DFT results

covellite CuS [P63/mmc] | PET-OMat, harmonic, on a structure that the potential relaxed and DFT didn't (remark: without LO-TO splitting) | highest zone-center phonon frequency 428 cm-1; vs experiment: CuS (P63/mmc): highest zone-centre phonon = 475 cm⁻¹ (film, Raman spectroscopy)
Zr2Mn3Al [C2/m] | r2SCAN meta-GGA | largest spin moment within a sphere 3.43 μB